{"formula": "Ca3BN3", "sg": "P63/m", "xc": "r2SCAN with spin–orbit coupling", "r²SCAN bandgap including SOC [eV]": 1.60}
{"formula": "Ti2MoIn", "sg": "P4/mmm, tetragonal", "xc": "r²SCAN", "R at λ = 450 nm [%]": 53, "R at λ = 550 nm [%]": 55, "R at λ = 633 nm [%]": 53, "R at λ = 650 nm [%]": 53}
{"formula": "zabuyelite (Li2CO3)", "sg": "C2/c, monoclinic", "xc": "HSE", "calculated minimum direct band gap [eV]": 7.29, "observed": "optical gap 7.5 eV (roughly, between 7.1 and 7.6 eV by the onset's assumed shape, at 295 K, by reflection electron energy loss spectroscopy)"}
{"formula": "Rb4IBr3", "sg": "Cmmm, orthorhombic", "xc": "r2SCAN+rVV10 shifted to the HSE06 gap", "refractive index in the long-wavelength limit": 1.63, "high-frequency dielectric constant": 2.66, "RI at 589 nm": 1.66, "Δn (long-wavelength limit)": 0.001, "Δn at 589 nm": 0.001, "Abbe number Vd": 34}
{"formula": "C30H18N4", "sg": "P-1", "xc": "r2SCAN+rVV10", "formation energy [eV per atom]": 0.10}
{"formula": "Cu2GaBS4", "sg": "I-4, tetragonal", "case": "(110)-oriented surface, S-terminated, with CuGa beneath, from the bulk band edges", "xc": "HSE", "VBM depth below vacuum [eV]": 6.04}
{"formula": "PbCuSeF", "sg": "P4/nmm", "xc": "HSE", "calculated minimum vertical band gap [eV]": 2.015, "directionally averaged hole effective mass (harmonic mean) [m0]": 0.821}
{"formula": "KAuH2", "sg": "Immm, orthorhombic", "xc": "HSE", "electron effective mass m* [m0]": 0.35}